Simulation summary

Within r2SCAN+U, Na₂CuFeO₄ (space group P2/m) is found to have a me* of 1.40 m_e.
Within DFT (r2SCAN), the (001) surface of Zr8C3N2 (space group C2/m) (ending in half a plane of C over 4 Zr) is found to have a vertical relaxation of surface carbon (negative towards the centre of the slab) of -0.28 Å.
Within hybrid DFT (HSE06), rhombohedral BiFeO₃ (+2% biaxial strain in the (10-10) plane) is found to have a lowest ω_opt(Γ) (< 0 if imaginary) of 62.66 cm-1.
Within r2SCAN+rVV10, Na₃Ba₄AgTe₄F₄ (space group P4̄2m) is found to have a formation energy per atom of -2.45 eV atom⁻¹.
C₅H₃I₂N (space group Fmm2) (at 3 GPa) was studied in HSE06+BSE, where its EB of the lowest-lying direct exciton equals 0.780 eV, its E_opt (first bright exciton) equals 3.364 eV and its refractive index at λ = 589 nm from the Bethe–Salpeter equation equals 2.319.
NaSc(SeO₃)₂ (space group Pnma) was studied in DFT (r2SCAN), where its D_calc equals 3.73 g/cc.
orthorhombic MnCoGe (at 300 K) was studied in DFT (r2SCAN) (remark: metallic, and in good metals electrons carry most of the heat; the lattice part leaves out scattering by electrons, so may be too high), where its carrier thermal conductivity LσT at 300 K calculated with PBEsol equals 22 W/m·K, its lattice thermal conductivity along the a axis equals 4.6 W/m·K, its lattice thermal conductivity along the b axis equals 6.0 W/m·K and its lattice thermal conductivity along the c axis equals 6.6 W/m·K.
When C20H17N3O3 (P1) is measured, a = 5.707, b = 8.886, c = 9.503 Å (single crystal, 293 K, single-crystal X-ray diffraction, on the paper's own axes). Within rVV10, C20H17N3O3 (space group P1) is found to have an a of 5.458 Å, a unit-cell edge length b of 8.869 Å, a lattice constant c of 9.294 Å, a D_calc of 1.408 g/cc, a mean distance to the closest neighbouring atom of 1.147 Å and a minimum first-shell distance around C of 1.087 Å.
Rb₂VCl₅F (space group I4mm) was studied in hybrid DFT (HSE06), where its calculated Eg^dir equals 2.73 eV.
Measurements on YSF (P63/mmc) find a volume of 19.75 Å³/atom (diffraction). Within DFT (r2SCAN), YSF (space group Pnma) is found to have a cell volume per atom of 20.5 A^3/atom.
Within PBEsol against the same mixture relaxed again, TaBe₂C₂ (space group P3̄m1) (compare: mixture) is found to have a PBEsol energy relative to the mixture of competing phases of 52 meV atom⁻¹.
CaYIr₂Al (space group Imm2) was studied in DFT (r2SCAN), where its N_3d(EF) of Ca in states/(eV·Ca atom) equals 0.19, its N_4d(EF) of Y in states/(eV·Y atom) equals 0.63, its N_5d(EF) of Ir in states/(eV·Ir atom) equals 0.39 and its N_3p(EF) of Al in states/(eV·Al atom) equals 0.43.